At the DFT (PBEsol) level, Rb4ClF3 (Pm-3m) shows a formation energy from the elements of -2.41 eV per atom.
At the r2SCAN meta-GGA level, Al2BeO4 (Pnma, #62) shows a V/N of 8.1 Å^3/atom. In experiments on it, the volume is 8.14 Å³/atom (diffraction).
According to r2SCAN meta-GGA, GeNiY (Pnma, #62) has a formation energy from the elements of -0.83 eV per atom.
According to DFT (PBE), CeCuGa (P-62m) has a total magnetic moment per atom of 0.00 Bohr magnetons per atom.